Calculated properties

Al$_{2}$Ga$_{2}$P$_{2}$AsSb (Pmm2) was studied in LDA, where its cell volume per atom equals 22.3 Å³ per atom.

Within r2SCAN, Sc4Ir2Pt (R-3m) is found to have a cell volume per atom of 18.8 Å³ per atom.

Ca(PF$_{6}$)$_{2}$ (P$\bar{4}$m2) was studied in r²SCAN+rVV10, where its cell volume per atom equals 12.7 Å³ per atom.

Within optB88-vdW, Li$_{3}$LaBi$_{2}$ (P$\bar{3}$m1) is found to have a cell volume per atom of 24.7 Å³ per atom. Experiment gives it a volume of 24.06 Å³/atom (200 K, diffraction).

Within r2SCAN, Cu3Zn2Al8 (Cmmm) is found to have a cell volume per atom of 15.6 Å³ per atom.

Within r²SCAN+rVV10, MoCo$_{2}$ (Fd$\bar{3}$m) is found to have a cell volume per atom of 12.2 Å³ per atom.

Within HSE06, InGaAsSb (P4/mmm) (1 GPa) is found to have a cell volume per atom of 23.1 Å³ per atom.

A randomly mixed alloy of Ti$_{3.75}$Mn$_{1.25}$Ge$_{3}$ (P6$_{3}$/mcm) was studied in r2SCAN, where its cell volume per atom equals 15.7 Å³ per atom.

Within r2SCAN, Sr$_{3}$Cu$_{2}$Ag$_{4}$ (C2/m) is found to have a cell volume per atom of 25.2 Å³ per atom.

Sc6MgFe2 (Immm) was studied in r2SCAN, where its cell volume per atom equals 21.3 Å³ per atom.

Sr4Sb2S (Cmce) was studied in r²SCAN+rVV10, where its cell volume per atom equals 36.4 Å³ per atom.

Within HSE06+D3, Nd$_{3}$AlTe$_{6}$ (Cmc2$_{1}$) is found to have a cell volume per atom of 32.4 Å³ per atom.